compound  space group  case  measured  theory  atomic volume [Å3/atom]
monoclinic Ag6Ge2O7  P2_1  uniaxial strain ε = +2% along [001]  unstrained Ag6Ge2O7 (P21): volume = 14.50 Å³/atom (diffraction)  PET-OMAD-S (machine-learned potential)  14.3
(NO2)BiF6  Cmmm  -  -  r²SCAN+rVV10  13.6
C10H10FeN4O10  P-1  -  volume = 10.39 Å³/atom (298 K, diffraction)  rVV10  9.9
tetragonal ScMnPt2  P4/mmm  -3.6% biaxial strain parallel to (001)  -  PBEsol  14.8
triclinic Li2VP2O7  P-1  -  -  r²SCAN+U  11.0
orthorhombic In4P2BiSb  Pmm2  -  -  PBEsol  30.4
tetragonal HfZr4C4  I4/m  -  -  r2SCAN  14.5
triclinic Cs2AsS5  P-1  -  -  r²SCAN+rVV10  31.5
monoclinic lithium ruthenate  C2/m  -  -  r2SCAN  8.7
SnPbSeTe  I-4m2  -  -  rSCAN  31.2
orthorhombic La2PtAuGe4  Amm2  -  -  r2SCAN  21.7
tetragonal AgSbSn2  P4/mmm  -  -  PBEsol  23.7
trigonal TaPt4Se8Te2  P3m1  -  -  optPBE-vdW  23.9
triclinic LaY3Ag4Te8  P1  -  -  r2SCAN  30.8
Zn2SiF8  C2/m  -  -  r2SCAN  10.8
tetragonal FePa4O10  I4/m  -  -  r2SCAN  12.9
monoclinic Ag2Ti4O9  C2/m  -  -  r2SCAN  12.4
Pd2NiAu  R-3m  -  -  EAM (force field)  14.6
TiTa3  P4/mmm  -  -  r2SCAN  17.8
Mg4Pt2Ag  R-3m  -  -  r2SCAN  18.0
monoclinic ordered Hf0.5Zr0.5WC2  C2/m  -  -  PET-MAD-S 1.6 (machine-learned potential)  11.4
Nb2Mn3Rh  P63/mmc  -  -  r2SCAN  14.9
orthorhombic W2IrPt  Pmmm  -  -  r2SCAN  15.1
monoclinic Li5Ni2Sc2RuO10  C2  -  -  r²SCAN+U  9.2
AgTaO3  R3c  -  volume = 12.10 Å³/atom (diffraction)  r2SCAN  12.1
Au0.254Pt0.746  Fm-3m  random mixed crystal  -  r2SCAN  15.8
monoclinic Ir3Zn  C2/m  -  -  r2SCAN  14.0
monoclinic Cs3Y2PuSe6  C2/m  -  -  r²SCAN+rVV10  32.6
tetragonal TmCuMo2O8  I-4  -  -  r2SCAN  11.7
cubic ordered Mg0.5Zn0.5Sc2Se4  F-43m  +1% biaxial strain parallel to (001)  -  r2SCAN  24.6